Computed values

[DFT-HSE06] cubic Nb3In (space group Pm-3n, No. 223), at 12 GPa: calculated band gap = 0.00 eV; vs measured: Nb3In (Pm-3n) at ambient pressure: band gap 0 eV (a metal, no gap)
[DFT-r2SCAN] Ni3Sn-type LaAl3: a-axis plasma energy = 2.7 eV, ħω_p,c = 4.8 eV
[DFT-r2SCAN] cubic ScZrFe4 (311) (space group F-43m, No. 216): surface energy per unit area = 2.26 J/m²
[r2SCAN+rVV10] monoclinic Sr3GaSb (space group C2/m, No. 12): calculated band gap = 0.00 eV
[r2SCAN + spin-orbit coupling] tetragonal Hf5MoFe4 (space group P4/mmm, No. 123): magnetocrystalline anisotropy coefficient = 0.75 MJ/m³, MAE = 0.19 meV per magnetic atom
[DFT-r2SCAN] monoclinic Mg4Cu2Ga3 (space group C2/m, No. 12): DOS(EF) = 0.28 per eV per atom
[DFT-r2SCAN] tetragonal Ni5SnP (space group P4/mmm, No. 123): ε″ (interband, 0.5 eV) = 54, ε″ (interband, 0.75 eV) = 61, ε″ (interband, 1 eV) = 33, ε″ (interband, 1.25 eV) = 36, ε″ (interband, 1.5 eV) = 33, ε″ (interband, 2 eV) = 17
[r2SCAN with HSE06 band edges] orthorhombic AgI3O8 (space group Pnc2, No. 30), interstitial hydrogen atom: charge-state transition level (-/+) referenced to the VBM = 2.02 eV, charge-state transition level (-/+) under the CBM = 1.71 eV
[DFT-r2SCAN] monoclinic La2FeN3 (space group C2/c, No. 15): C46 = -3.1 GPa
[DFT-r2SCAN] rhombohedral Cr2RuN (space group R3m, No. 160): mean atoms-in-molecules (AIM) basin volume for Cr = 9.1 Å³, mean atoms-in-molecules (AIM) basin volume for Ru = 16.4 Å³, mean atoms-in-molecules (AIM) basin volume for N = 9.0 Å³
[r2SCAN+U] trigonal CrPaAsO6 (space group P-31c, No. 163): magnetic moment per atom = 0.24 μB per atom
[DFT-r2SCAN] monoclinic Ag6Ga5 (space group C2/m, No. 12): average partial charge on silver by Bader partitioning = -0.15 e, average partial charge on gallium by Bader partitioning = 0.18 e